Formula  Space group  System  experiment  Functional  Result
InAs3O9  Cc, No. 9  -  -  DFT (r2SCAN)  elastic constant C44 28.8 GPa; elastic constant C55 23.6 GPa; elastic constant C66 36.4 GPa; elastic constant C15 -10.2 GPa; elastic constant C25 -2.3 GPa; elastic constant C35 -3.6 GPa
Zr3GaC(001) slab  Cmcm, No. 63  Zr-terminated, with C beneath  -  DFT (r2SCAN)  WF 3.47 eV
Zr6NbPd5  Immm, No. 71  -  -  DFT (r2SCAN)  hyperbolic window width 0.00 eV; mean imaginary dielectric constant ε₂ due to interband transitions at wavelengths of 800 to 2500 nm 50
Y2CoAuAl4  Amm2, No. 38  -  -  DFT (r2SCAN)  orbital-resolved DOS at E_F for Y 4d (eV⁻¹ per Y atom) 0.55; orbital-resolved DOS at E_F for Co 3d (eV⁻¹ per Co atom) 0.76; orbital-resolved DOS at E_F for Au 5d (eV⁻¹ per Au atom) 0.054; orbital-resolved DOS at E_F for Al 3p (eV⁻¹ per Al atom) 0.23
MnFeAl2  I4/mmm, No. 139  double counting: fixed, bands: r2scan, kelvin: 600  -  r2SCAN+DMFT at 600 K with a fixed double counting, paramagnetic  DMFT gap in the paramagnetic phase 0.0 eV; largest screened local moment along one axis from paramagnetic DMFT 1.91 Bohr magnetons; largest instantaneous local magnetic moment along one axis from DMFT 2.45 Bohr magnetons
Y2Rh4Ge3Sb  P-4m2, No. 115  -  -  DFT (r2SCAN)  C_abs/V of a small sphere in water (400–700 nm) 21 μm²/μm³; C_abs/V of a small sphere in water (700–1350 nm) 6.0 μm²/μm³
La14MgBi  P4/mmm, No. 123  -  -  DFT (r2SCAN)  magnetic moment per atom 0.00 μB/atom
CrVF6  R-3, No. 148  -  -  PET-OMat-S (machine-learned potential)  atomic volume 13.3 Å³ per atom
RbRhS2  R-3m, No. 166  -  -  r2SCAN+SOC  r2SCAN gap with SOC 1.28 eV
GeSi5  P-3m1, No. 164  +2% uniaxial strain along [0001], other dimensions held  -  HSE06@PBE  theoretical direct gap E_g,dir 1.782 eV
cristobalite-like GeSe2  I-42d  -  -  HSE06+D3  atomic volume 25.5 Å³ per atom
Ir4Ge3(211) slab  I-43d, No. 220  -  -  DFT (r2SCAN)  surface formation energy 0.11 J m⁻²
Zr2Cr3Mn(001) slab  C2/m, No. 12  terminated by half a layer of Mn, with Zr beneath  -  DFT (r2SCAN)  surface formation energy 2.27 J m⁻²
TlAg2RuCl8  P2/m, No. 10  -  -  hybrid DFT (HSE06)  theoretical bandgap 1.18 eV
CaLaPt10  Pmmm  -  -  DFT (r2SCAN)  V_zz(Ca) 3.33 ×10²¹ V/m²; η_Q(Ca) 0.00; magnitude of the Ca quadrupole coupling constant 3.29 MHz; highest nuclear quadrupole resonance frequency of calcium 0.704 MHz; V_zz(La) 14.0 ×10²¹ V/m²; η_Q(La) 0.05
NaInO2  R-3m, No. 166  -  band gap = 3.9 eV (rhombohedral delafossite, powder, diffuse reflectance spectroscopy), band gap = 3.85 eV (powder, diffuse reflectance)  hybrid DFT (HSE06)  theoretical smallest direct gap 3.74 eV; bandgap calculated with spin–orbit coupling (SOC) 3.65 eV